Computed values

According to r2SCAN, t-HfO2 has a compression modulus of 201 GPa. In the lab, HfO2 (PbCl2 type, Pnma) shows a bulk modulus of 340 GPa.
According to r2SCAN, Ag5PSe6 (space group #12) has a N_4d(EF) of Ag in states/(eV·Ag atom) of 0.19, a N_3p(EF) of P in states/(eV·P atom) of 0.070 and a N_4p(EF) of Se in states/(eV·Se atom) of 0.61.
According to r2SCAN+SOC, hole-type charge carriers in Zn4TeSe2S (space group #121) has a maximum PF/τ at 300 K with a Seebeck coefficient of at least 100 μV/K in magnitude of 6.9 ×10¹⁰ W/(m K² s) and a maximum PF/τ at 600 K with a Seebeck coefficient of at least 100 μV/K in magnitude of 23 ×10¹⁰ W/(m K² s).
At the r2SCAN+rVV10 level, Cs2Se4S (space group #2) shows a hole effective mass mh* at 17° to the [011] axis of 0.61 m_e, a mh at 5° to [100] of 3.3 m_e and a hole effective mass mh* at 9° to the [01−1] axis of 10 m_e.
According to r2SCAN+D3(BJ), C2H16Ga9N (space group #4) has a shear modulus (VRH average) of 3.93 GPa, a polycrystalline Young's modulus (Hill) of 10.11 GPa and a polycrystalline Poisson's ratio ν (Hill average) of 0.287.
According to HSE06, a random solid solution of Ni0.125Zn0.875TiO3 (space group #148) has a calculated band-gap energy of 4.44 eV.
At the r2SCAN level, SnVSe2 (space group #187) shows a color coordinate L* of 73, an a* of 4, a CIELAB yellow-blue coordinate b* of 5 and a C*ab of 7.
At the PBE level, orthorhombic LuFeO3 shows a volume of 11.1 Å³/atom. When it is measured, the volume is 10.94 Å³/atom (diffraction).
At the HSE06 level, MgMnF6 (space group R-3) shows a size of the largest magnetic moment inside any manganese atomic sphere of 2.52 μB.
According to rev-vdW-DF2, TiTa2NbC4(100) surface (space group #119) (thickness t = 4.4 Å) (remark: doubtful) has a near-Fermi-level density of states (DOS, window half-width ≈ 0.2 eV) of 0.481 states/eV per atom.
At the r2SCAN+U+rVV10 level, Ni(NO3)2·2H2O (space group P21/c) shows an in-plane effective mass of holes of 2.5 m_e, a hole DOS mass mdh of 1.9 m_e, a valence-band effective DOS at 300 K of 6.6e+19 per cm³, an energy separation to the next valence band of the same spin of 0.19 eV and an E_VBM − E_VBM(opposite spin) of 0.60 eV.
At the PBEsol level, Ni2Al3 (space group #139) shows a near-Fermi-level density of states (DOS, window half-width ≈ 0.2 eV) of 0.268 states/eV per atom.